DFT results

| compound | space group | system | theory | remark | result | experiment |
|---|---|---|---|---|---|---|
| non-crystalline 60SiO2–40SrO (mol%) | - | - | r2SCAN+rVV10 | a learned potential made the glass | specific heat capacity in the harmonic approximation at 500 K 0.696 kJ/(kg K); specific heat capacity in the harmonic approximation at 600 K 0.731 kJ/(kg K) | - |
| Ba2CaSnS4 | #10 | (10-1)-oriented surface, outermost layer BaCaS2, subsurface S, from the bulk band edges | HSE06 hybrid DFT | - | CBM depth below vacuum 1.63 eV | - |
| CuSnIrS4 | #74 | - | HSE06 + spin-orbit coupling | - | undoped Seebeck coefficient at 900 K in the density-of-states scattering model -844 μV/K | - |
| YAgSi | P-62m | - | r2SCAN + spin-orbit coupling | The undoped crystal's own electrons and holes change the coefficient by 10 μV/K or more up to 10²⁰ per cm³ at 300 K, up to 10²¹ at 600 K and up to 10²¹ at 900 K, and the second set's often at heavier doping and lower temperature too. Those values, of which some even have their sign reversed, hang on the overlap, and on giving electrons and holes the same relaxation time. r2SCAN can close a real gap. HSE06 gives these bands no gap | relaxation-time-normalized electrical conductivity of the undoped crystal parallel to the a axis at 300 K 20 ×10¹⁸ per Ω m s; relaxation-time-normalized electrical conductivity of the undoped crystal parallel to the a axis at 600 K 22 ×10¹⁸ per Ω m s; relaxation-time-normalized electrical conductivity of the undoped crystal parallel to the a axis at 900 K 26 ×10¹⁸ per Ω m s; relaxation-time-normalized electrical conductivity of the undoped crystal parallel to the c axis at 300 K 64 ×10¹⁸ per Ω m s; relaxation-time-normalized electrical conductivity of the undoped crystal parallel to the c axis at 600 K 71 ×10¹⁸ per Ω m s; relaxation-time-normalized electrical conductivity of the undoped crystal parallel to the c axis at 900 K 80 ×10¹⁸ per Ω m s | - |
| YTaN2O | #46 | - | r2SCAN meta-GGA | - | calculated direct gap E_g,dir 1.698 eV | YTaN2O (alloy, Pnma): band gap = 2.1 eV (diffuse reflectance) |
| Ba2TaNb4O9 | #123 | - | Eliashberg theory (on r2SCAN's linear response, with PBEsol's spin-orbit correction) | - | linear specific heat coefficient γ_el (r2SCAN, incl. any SOC correction) 6.25 mJ/(mol K²); anisotropic Migdal–Eliashberg critical temperature T_c (r²SCAN, SOC-corrected where applicable) 1.8 K; electron-phonon coupling strength 0.22; superconducting critical temperature T_c from the isotropic Eliashberg equations 0.0 K; product λ⟨ω²⟩ of EPC constant and mean square phonon frequency in r2SCAN, with any SOC correction 373 meV²; r2SCAN logarithmically averaged phonon energy ħω_log, with the spin-orbit coupling correction if any 32.5 meV | - |
| Ba3Sb2O | #55 | O-site vacancy, under the most favorable growth conditions for the defect | r2SCAN+rVV10 with HSE06 band edges | further charges may be stable | E_f(q = +2, E_F = E_VBM) -0.25 eV | - |
| Ca2Ir2Ga3Sn | Cm | - | r2SCAN meta-GGA | - | DOS(E_F) (with SOC) 0.45 per eV per atom | - |
| Y2TeSe2 | #12 | - | DFT-LDA | - | formation energy per atom -1.81 eV per atom | - |
| Cu3Ni4NbO12 | #8 | - | r2SCAN+U | - | average volume per atom 9.3 Å³/atom | - |
| LiBeN | #14 | N-site vacancy | DD-RSH-CAM | - | (−/0) thermodynamic transition level above the valence band edge 4.47 eV; (−/0) thermodynamic transition level below the conduction band edge 0.49 eV | - |
| Ba2InSbTe5 | #36 | - | r2SCAN+rVV10 | - | In-site V_zz 5.27 ×10²¹ V/m²; indium electric field gradient (EFG) asymmetry parameter 0.79; magnitude of the In quadrupole coupling constant 98.4 MHz; highest zero-field quadrupole resonance frequency of the In nuclei 15.5 MHz; Sb-site V_zz -9.72 ×10²¹ V/m²; antimony electric field gradient (EFG) asymmetry parameter 0.15 | - |
| L21 Fe2TaGa | - | - | r2SCAN meta-GGA | - | interband ε_2 at 0.5 eV 56; interband ε_2 at 0.75 eV 30; interband ε_2 at 1 eV 29; interband ε_2 at 1.25 eV 28; interband ε_2 at 1.5 eV 21; interband ε_2 at 2 eV 17 | - |
| Pt2AuIn | #47 | - | r2SCAN meta-GGA | - | calculated E_g^SOC 0.00 eV | - |
| Ge3O4 | P42/mbc | O vacancy, site 8g at 0.33 0.83 0.25 | r2SCAN with HSE06 band edges | further charges may be stable | ZPL energy for electron capture by the +1 charge state 2.07 eV; Franck–Condon shift for electron capture at charge +1 0.94 eV; mean phonon energy of the q → q − 1 electron-capture transition with q = +1 35 meV; lower limit on the Huang–Rhys factor for electron capture by a center of charge +1 26.5; classical electron capture barrier ΔE_b (initial charge +1) 0.34 eV; photoluminescence peak energy for radiative recombination of a conduction-band electron with the defect in charge state +1 1.13 eV | - |
| Cs3Y2NpS6 | #12 | - | HSE06 hybrid DFT | - | calculated band gap 1.84 eV | - |
| TeSe | #19 | - | r2SCAN + spin-orbit coupling | - | magnitude of the valence-band spin splitting 11 meV; spin-splitting parameter α of the valence band 0.16 eV Å; conduction-band spin splitting Δ_c 10 meV | - |
| PdNiAuIn | #47 | - | HSE03 | - | lowest zone-center optical phonon frequency (negative if imaginary) 89.66 cm-1 | - |
| K2SrBr2Cl2 | #12 | - | r2SCAN+rVV10 | - | m_h* (∥ b) 1.6 m₀; hole eff. mass (18° from c) 2.5 m₀; m_h* (18° from a*) 11 m₀ | - |
| TaCo2B4 | #71 | - | HSE06 hybrid DFT | - | lowest zone-center optical phonon frequency (negative if imaginary) 174.5 cm-1 | - |
| NiCu4 | R-3m | - | r2SCAN meta-GGA | - | plasma frequency 7.20 eV; root-mean-square Fermi velocity 7.46 ×10⁵ m/s; λ × ρ_0 7.48 ×10⁻¹⁶ Ω m²; minimum plasma frequency 6.54 eV; highest plasma frequency ω_p in any direction 7.50 eV; resistivity–mean free path product along the best axis 6.75 ×10⁻¹⁶ Ω m² | - |
| FeInTeO6 | #102 | - | r2SCAN+U and HSE06 | - | piezoelectric stress coefficient e_33 maximized over crystal orientation 0.12 C/m2; maximum longitudinal piezoelectric coefficient d_33* 0.7 pC/N; highest piezoelectric d constant for shear deformation 1.9 pC/N; hydrostatic charge coefficient d_h (absolute value) 0.0 pC/N; maximum longitudinal piezoelectric voltage coefficient 5.8 mV m/N; maximum thickness-mode electromechanical coupling coefficient k_t² 0.0 % | - |
| Dy3Pd2Ga9 | #71 | - | r2SCAN meta-GGA | - | reflectance (λ = 450 nm) 58 %; reflectance (λ = 550 nm) 61 %; reflectance (λ = 633 nm) 63 %; reflectance (λ = 650 nm) 63 % | - |
| YGa2Al2 | #139 | - | r2SCAN meta-GGA | - | average volume per atom 18.8 Å³/atom | - |
| Mg2NiIn3 | Cmcm | - | r2SCAN meta-GGA | - | interband ε_2 at 3 eV 14; interband ε_2 at 5 eV 3.4 | - |
| La6WO12 | #148 | electrons | r2SCAN + spin-orbit coupling | The electrons are so heavy that they may hop rather than move in bands, which the calculation assumes | S (600 K, doping 1e+18 cm⁻³) -773 μV/K; S (600 K, doping 1e+19 cm⁻³) -574 μV/K; S (600 K, doping 1e+20 cm⁻³) -375 μV/K; S (600 K, doping 1e+21 cm⁻³) -169 μV/K | - |
| cubic hafnium diphosphate | #205 | holes | HSE06 + spin-orbit coupling | The holes are so heavy that they may hop rather than move in bands, which the calculation assumes | S (600 K, doping 1e+18 cm⁻³) 819 μV/K; S (600 K, doping 1e+19 cm⁻³) 621 μV/K; S (600 K, doping 1e+20 cm⁻³) 422 μV/K; S (600 K, doping 1e+21 cm⁻³) 222 μV/K | - |
| GaAsSb (50% Sb)–In0.375Al0.1875Ga0.4375Sb heterointerface, coherently strained to (001)-oriented InAs | - | - | HSE06 + spin-orbit coupling | - | conduction band offset (In0.375Al0.1875Ga0.4375Sb relative to GaAs0.5Sb0.5) 0.506 eV; valence band offset (GaAs0.5Sb0.5 relative to In0.375Al0.1875Ga0.4375Sb) -0.178 eV; calculated bandgap of GaAs0.5Sb0.5 0.299 eV; calculated bandgap of In0.375Al0.1875Ga0.4375Sb 0.627 eV | - |
| Zr6RhAs2 | #157 | neutral Zr-site vacancy (13-fold site), 27-atom supercell | r2SCAN meta-GGA | - | average displacement of first-nearest-neighbor atoms away from the defect site -0.008 Å; maximum host-atom displacement 0.207 Å | - |
| Ba2IrPtIn4 | Amm2 | - | PET-OMat-S (machine-learned potential) | - | lowest zone-center optical phonon frequency (negative if imaginary) 46.68 cm-1 | - |
| MoRh3Ga2 | #123 | - | r2SCAN meta-GGA | - | worst-axis ρ_0λ 15.3 ×10⁻¹⁶ Ω m² | - |
| Sc2IrCuIn4 | #38 | - | r2SCAN meta-GGA | - | interband ε_2 at 0.5 eV 51; interband ε_2 at 0.75 eV 45; interband ε_2 at 1 eV 33; interband ε_2 at 1.25 eV 26; interband ε_2 at 1.5 eV 25; interband ε_2 at 2 eV 17 | - |